Ir2PdZn4 (I4/mmm) by DFT-r2SCAN => shear modulus 76.5 GPa, Young's modulus 200 GPa, Poisson ratio 0.31, density 11.9 g/cm³, hydrostatic bulk modulus 172 GPa, universal anisotropy index 0.71
Sr3Ni4Ir2 (C2/m) by DFT-r2SCAN => shear modulus 33.7 GPa, Young's modulus 88.1 GPa, Poisson ratio 0.31, density 8.13 g/cm³, hydrostatic bulk modulus 72.4 GPa, universal anisotropy index 2.6
Ca4Y4Mn3SnNb4O24 (P1) by DFT-r2SCAN => shear modulus 49 GPa, Young's modulus 132 GPa
Ti4Ta2Nb2W (P-1) by DFT-r2SCAN => shear modulus 47.5 GPa, Young's modulus 129 GPa, Poisson ratio 0.36, density 9.82 g/cm³, hydrostatic bulk modulus 157 GPa, universal anisotropy index 0.24
MgVSiO5 (P1) by r2SCAN+U => shear modulus 73.2 GPa, Young's modulus 185 GPa, Poisson ratio 0.26, density 3.69 g/cm³, hydrostatic bulk modulus 117 GPa, universal anisotropy index 0.98
Li2Cu5S5 (C2) by DFT-PBEsol => shear modulus 35 GPa, Young's modulus 93 GPa
Ba3Cu2Fe2O5Se2 (I4/mmm) by DFT-r2SCAN => shear modulus 46.6 GPa, Young's modulus 120 GPa, Poisson ratio 0.28, density 6.40 g/cm³, hydrostatic bulk modulus 90.2 GPa, universal anisotropy index 0.42
Rb2KScF6 (P21/c) by DFT-r2SCAN => shear modulus 13.9 GPa, Young's modulus 37.3 GPa, Poisson ratio 0.34, density 3.36 g/cm³, hydrostatic bulk modulus 38.3 GPa, universal anisotropy index 0.74
cubic FeGe by DFT-r2SCAN => shear modulus 66.1 GPa, Young's modulus 164 GPa, Poisson ratio 0.24, density 8.10 g/cm³, hydrostatic bulk modulus 106 GPa, universal anisotropy index 0.03 [expt.: bulk modulus = 135 GPa (cubic B20, 230 K, high-pressure synchrotron powder diffraction)]
MgNb4Ir5 (P4/mmm) by DFT-r2SCAN => shear modulus 95.0 GPa, Young's modulus 251 GPa, Poisson ratio 0.32, density 14.4 g/cm³, hydrostatic bulk modulus 231 GPa, universal anisotropy index 0.32
ZrAsO4 (Cm) by DFT-r2SCAN => shear modulus 41.3 GPa, Young's modulus 104 GPa, Poisson ratio 0.26, density 4.28 g/cm³, hydrostatic bulk modulus 63.7 GPa, universal anisotropy index 1.5
Ca3AgZn3 (C2/m) by DFT-r2SCAN => shear modulus 15.9 GPa, Young's modulus 42.3 GPa, Poisson ratio 0.33, density 4.13 g/cm³, hydrostatic bulk modulus 41.6 GPa, universal anisotropy index 0.88
TlLuS2 (R-3m) by DFT-r2SCAN => shear modulus 30.9 GPa, Young's modulus 77.5 GPa, Poisson ratio 0.25, density 7.35 g/cm³, hydrostatic bulk modulus 52.4 GPa, universal anisotropy index 0.51
Ba8Bi4O3 (I4/mmm) by r2SCAN+rVV10 => shear modulus 15.4 GPa, Young's modulus 40.3 GPa, Poisson ratio 0.31, density 6.27 g/cm³, hydrostatic bulk modulus 33.8 GPa, universal anisotropy index 0.94
LiSrBS3 (Pnma) by DFT-r2SCAN => shear modulus 21.4 GPa, Young's modulus 54.0 GPa, Poisson ratio 0.26, density 2.75 g/cm³, hydrostatic bulk modulus 37.9 GPa, universal anisotropy index 0.29
LaVN3 (P1) by DFT-r2SCAN => shear modulus 44.2 GPa, Young's modulus 117 GPa, Poisson ratio 0.32, density 5.33 g/cm³, hydrostatic bulk modulus 107 GPa, universal anisotropy index 0.45
CaRuIrP2 (P3221) by DFT-r2SCAN => shear modulus 60.1 GPa, Young's modulus 159 GPa, Poisson ratio 0.32, density 7.45 g/cm³, hydrostatic bulk modulus 149 GPa, universal anisotropy index 0.10
K6CoS4 (P63mc) by r2SCAN+rVV10 => shear modulus 13.4 GPa, Young's modulus 34.4 GPa, Poisson ratio 0.29, density 2.27 g/cm³, hydrostatic bulk modulus 26.6 GPa, universal anisotropy index 0.13
Zr5N2 (C2/c) by DFT-r2SCAN => shear modulus 74.1 GPa, Young's modulus 192 GPa, Poisson ratio 0.29, density 6.62 g/cm³, hydrostatic bulk modulus 153 GPa, universal anisotropy index 0.70
LaCo4B (P6/mmm) by DFT-r2SCAN => shear modulus 61 GPa, Young's modulus 160 GPa
Nb2Mn2Al (C2/m) by DFT-r2SCAN => shear modulus 100 GPa, Young's modulus 238 GPa
Nb3H2 (C2/m) by DFT-r2SCAN => shear modulus 46 GPa, Young's modulus 128 GPa
MnNi4Al3 (Im-3m) by DFT-r2SCAN => shear modulus 88 GPa, Young's modulus 225 GPa
PuRuB4 (Pbam) by DFT-r2SCAN => shear modulus 191 GPa, Young's modulus 448 GPa, Poisson ratio 0.17, density 10.5 g/cm³, hydrostatic bulk modulus 228 GPa, universal anisotropy index 0.09
YRh2Si2 (I4/mmm) by DFT-r2SCAN => shear modulus 96.1 GPa, Young's modulus 241 GPa, Poisson ratio 0.26, density 7.17 g/cm³, hydrostatic bulk modulus 165 GPa, universal anisotropy index 0.22
Sr3RuO6 (P1) by DFT-r2SCAN => shear modulus 46.2 GPa, Young's modulus 120 GPa, Poisson ratio 0.30, density 5.47 g/cm³, hydrostatic bulk modulus 102 GPa, universal anisotropy index 0.15
Cu4MnTiO6 (Cm) by r2SCAN+U => shear modulus 36 GPa, Young's modulus 98 GPa
LaMo2Al20 (Fd-3m) by DFT-r2SCAN => shear modulus 60.7 GPa, Young's modulus 152 GPa
CoTe3 (Im-3) by r2SCAN+rVV10 => shear modulus 31 GPa, Young's modulus 78 GPa
Sr3Ca3Ag4 (Amm2) by DFT-r2SCAN => shear modulus 12.3 GPa, Young's modulus 32.5 GPa, Poisson ratio 0.32, density 4.25 g/cm³, hydrostatic bulk modulus 29.4 GPa, universal anisotropy index 0.67
Y2SnSe (I41/amd) by r2SCAN+rVV10 => shear modulus 41.9 GPa, Young's modulus 104 GPa, Poisson ratio 0.24, density 5.78 g/cm³, hydrostatic bulk modulus 67.6 GPa, universal anisotropy index 1.2
InSn2S4 (R-3m) by DFT-r2SCAN => shear modulus 15 GPa, Young's modulus 39 GPa